DFT results

ordered Ge0.25Si0.75 (P-4m2, #115); DFT-r2SCAN; 1D RMS atomic displacement (Si, 0 K) 4.8 pm; 1D RMS atomic displacement (Si, 300 K) 7.8 pm; 1D RMS atomic displacement (Ge, 0 K) 4.0 pm; 1D RMS atomic displacement (Ge, 300 K) 7.7 pm
Li2BiSbS4 (R-3m); r2SCAN+rVV10; mass density 4.75 g/cm³; formation energy with respect to competing phases 24 meV atom⁻¹; cohesive energy (E_coh) 3.40 eV atom⁻¹
C4H6N4O3Se2 (P-1, #2), -2.4% biaxial strain in the (100) plane; HSE06+D3(BJ); calculated E_g^dir 4.269 eV
cubic ZnS; PBEsol, with HSE06's band energies; ambipolar charge-carrier mobility (μ_amb) 85 cm²/(V s)
F8 Ge2 Zr1 (C2/m, #12), free-standing 2D crystal, 2 layers; vdW-DF2; surface electron affinity (EA) 3.03 eV
Cu1 K1 Te2 (P21/c, #14); DFT-r2SCAN; mass density 4.48 g/cm³; formation energy with respect to competing phases 60 meV atom⁻¹; cohesive energy (E_coh) 2.85 eV atom⁻¹
Ge6STe5 (P1), As substituting for Te (site 4 of 5), 1 in 10; DFT (LDA) (remark: doubtful: it includes the strain energy of another functional's geometry); substitution energy E_sub 0.51 eV
Ca2 La1 Pt1 Sr1 (P4/mmm, #123), neutral V_La, La-rich; DFT-r2SCAN; unrelaxed defect formation energy 2.37 eV
ordered Ga0.5Al0.5P0.75Sb0.25 (Amm2, #38); DFT-PBEsol; lowest Γ-point phonon frequency excluding acoustic modes (imaginary reported as negative) 47.77 cm^-1; directionally averaged lattice thermal conductivity κ_L at 300 K 22.08 W/m·K; mean κ_lat of the monoisotopic crystal at T = 300 K 22.56 W/m·K
Sc2TeO6 (P321), at 600 K; DFT-r2SCAN; cubic force at classical thermal amplitudes (% of harmonic) 19; four-phonon scattering as a percentage of all scattering of heat-carrying phonons 5; off-diagonal contribution to lattice thermal conductivity in percent 21
Au3 Ca2 Y1 (Cmmm, #65), (1 3 0) surface, outermost layer Au, subsurface Au and Ca2Y; DFT-r2SCAN; E_vac − E_F 3.94 eV
Hg2 O4 W1 (C2/c, #15); DFT-HSE06; total magnetic moment per atom 0.00 μ_B/atom
Sc3.75Zr1.25Sn3 (P63/mcm, #193), chemically disordered alloy; DFT-r2SCAN; E_f -0.71 eV atom⁻¹
Al3 Pd2 Pt1 Zr3 (P-62m, #189); DFT-r2SCAN; 11 component of the elastic stiffness tensor in Voigt notation 239 GPa; 12 component of the elastic stiffness tensor in Voigt notation 91.7 GPa; 13 component of the elastic stiffness tensor in Voigt notation 131 GPa; 33 component of the elastic stiffness tensor in Voigt notation 185 GPa; 44 component of the elastic stiffness tensor in Voigt notation 84.5 GPa
As2 Ba5 O1 Pt1 (Cmc21, #36); DFT-HSE06; calculated band-gap energy 1.27 eV
K2 O1 P2 Sc2 (I4/mmm, #139); DFT-HSE06; calculated smallest direct gap 0.74 eV; calculated electronic band gap E_g with SOC included 0.62 eV; calculated SOC-corrected minimum direct gap 0.74 eV
cubic ScF3, -2% uniaxial strain along [110]; DFT (LDA); strain energy per atom 1.460 meV atom⁻¹; uniaxial normal stress (compression negative) -1.268 GPa
EuGa2Si2O8 (P-3), at 600 K; DFT-r2SCAN; lattice thermal conductivity 1.4 W/m·K; κ_lat without phonon-isotope scattering 1.4 W/m·K; κ_L at 100 nm grain size 1.3 W/m·K; thermal diffusivity α (lattice only) 0.55 mm²/s; constant-volume volumetric heat capacity ρc_v 2.58 MJ/(m³ K); C_v-weighted anharmonic phonon linewidth as % of frequency 6.6
a-Al0.8Si0.2O0.36N0.83 deposited on 4H-SiC; r2SCAN with hybrid band edges (remark: a learned potential made the glass; this method failed a lab check: barrier for electrons); conduction band offset (CBO, Al0.8Si0.2O0.36N0.83 relative to 4H-SiC) 0.695 eV
HfZrVTe6 (Cm); r2SCAN+rVV10; volume per atom 29.2 Å³ per atom
B2 Cu1 Ir2 (I4/mmm, #139); DFT-r2SCAN; N(E_F) 0.30 per eV per atom
MnAl2O4 spinel (Fd-3m); AM05; K_0 188 GPa [observed: bulk modulus = 200 GPa (single crystal, Brillouin scattering)]
Ba2 Ca1 Cu1 Sr1 (P4/mmm, #123); DFT-r2SCAN; N(E_F) 0.79 per eV per atom
Al1 P1 Si1 (P3m1, #156); DFT-r2SCAN; K_0 91 GPa